GGA-PBEsol gives D019 MoIr$_{3}$ a lattice constant a of 5.481 Å, a lattice constant c of 4.370 Å, a density of 19.65 g/cm³ and a mean distance to the nearest neighbour of 2.697 Å. In experiments on it, a = 5.487, c = 4.385 Å (polycrystal, X-ray powder diffraction).

DFT-LDA gives Si4CGe3 (Amm2) (-1% uniaxial strain along [010]) a density of states within about 0.2 eV of the Fermi level of 0.102 states/eV per atom.

r2SCAN meta-GGA predicts that TlI-type TlBr has an electronic permittivity of 5.37. In the lab, TlBr (Pm-3m) shows an electronic permittivity of 5.4 (square of refractive index).

a sum over the Fermi surface (r2SCAN on LDA's structure, without spin-orbit coupling) gives Ta$_{4}$NiSi (I422, #97) a resistivity times mean free path, along the worst axis of 33.8 10⁻¹⁶ Ω m² and a spin polarisation of the current, negative for the minority spin of 0.0 %.

r2SCAN meta-GGA gives LaYMn2Si2 (P4mm) an energy of formation of -0.62 eV/atom.

r2SCAN+D4 gives wurtsalt ZnZrN$_{2}$ (P3m1, #156) an energy of formation of -1.18 eV/atom.

r2SCAN meta-GGA gives LuCd$_{2}$Al (Fm$\bar{3}$m, #225) a density of 8.45 g/cm³, a cohesive energy of 2.63 eV/atom and a states at Fermi level of 0.19 per eV per atom.

r2SCAN meta-GGA predicts that LuTiO$_{3}$ (P6$_{3}$/mmc, #194) has a volume of 12.3 Å³/atom.

PBE0@PBE predicts that a freestanding sheet of Ge$_{2}$Sb$_{2}$S$_{5}$ (bilayer, 0° twist, S atop Sb) has a calculated smallest direct gap of 1.372 eV.

GGA-PBEsol predicts that HfNbSi$_{2}$ (R$\bar{3}$m, #166) has a phonon-limited resistivity at 300 K of 50.4 μΩ cm.

r2SCAN meta-GGA predicts that half-Heusler TiNiSb has a density of 7.34 g/cm³, a cohesive energy of 4.51 eV/atom and a states at Fermi level of 0.94 per eV per atom.

r2SCAN meta-GGA gives Mn$_{3}$Co$_{6}$Ge$_{2}$Si (P$\bar{3}$m1, #164) a volume of 11.3 Å³/atom.